Simulation summary

According to r2SCAN+rVV10, HgGa4As4Se (space group R3m) (at 300 K) has a κ-weighted median phonon group velocity for transport along the most conductive direction of 1.5 km s⁻¹ and a median heat-carrier lifetime in the most thermally conductive direction of 9.8 ps. According to r2SCAN meta-GGA, brannerite-type PuTi2O6 has an atomic volume of 12 A^3/atom. According to HSE06 hybrid DFT, scandium(III) oxide (Sc2O3) (space group Pbca, No. 61) (+3.6% biaxial strain in the (100) plane) has an atomic volume of 12 A^3/atom. Experiment gives unstrained Sc2O3 (Ia-3) a volume of 11.80 Å³/atom (diffraction). At the PET-MAD-S 1.6 (machine-learned potential) level, MgCd2ZnS4 (space group P-42m) (on the lattice of MgCd2ZnSe4) shows a compression modulus of 32 GPa. According to HSE06 + spin-orbit coupling, the In0.5Al0.3125Ga0.1875P/AlAs1−xPx (x = 0.1875) heterojunction on GaAs(001) has a valence band offset (In0.5Al0.3125Ga0.1875P relative to AlAs0.8125P0.1875) of -0.034 eV, a computed band gap of In0.5Al0.3125Ga0.1875P of 2.198 eV and a computed band gap of AlAs0.8125P0.1875 of 1.959 eV. According to HSE06 hybrid DFT, CsCr2ThO8 (space group P-1) has a computed electronic band gap of 2.0 eV. At the r2SCAN meta-GGA level, cubic rubidium perchlorate (space group F-43m, No. 216) (remark: signs depend on the cell's orientation) shows a NLO coefficient d14 of -0.44 pm/V. According to PET-MAD-S 1.6 (machine-learned potential), Ag3PSe4 (space group P-43m, No. 215) has a GH of 11.98 GPa, a VRH-averaged elastic modulus E of 33.25 GPa, a C11 of 61.23 GPa, a C12 of 43.79 GPa, a C44 of 14.81 GPa and a Poisson's ratio νH in the Hill approximation of 0.388. At the r2SCAN+rVV10 with HSE06 band edges level, an O_{S} center in Nb2PS10 (space group P2_12_12, No. 18) (site 4c at 0.19 0.72 0.07) shows a ZPL energy for electron capture by the -1 charge state of 1.18 eV, a lattice relaxation energy for electron capture by the -1 charge state of 0.83 eV, a mean energy of the phonons coupled to electron capture by a center of charge -1 of 41 meV and a classical electron capture barrier for charge state -1 of 0.04 eV. At the r2SCAN meta-GGA level, AlHfBO5 (space group C2/c, No. 15) shows an E_f of -3.2 eV per atom. According to r2SCAN+rVV10 with HSE06 band edges, a Cd_{Te} center in Mg2CdTe3 (space group Cc, No. 9) (site 4a at 0.37 0.09 0.12) has a N_unpaired (q = +2) of 0.00, a N_unpaired (q = +1) of 1, a N_unpaired (q = 0) of 0.00 and a N_unpaired (q = -1) of 1. According to r2SCAN with HSE06 band edges, a Mg_{Al} center in YAM (yttrium aluminum monoclinic) (site 4e at 0.09 0.68 0.38, in the growth that favours it most) has an energy of defect formation with the Fermi level at the gap centre of 0.34 eV.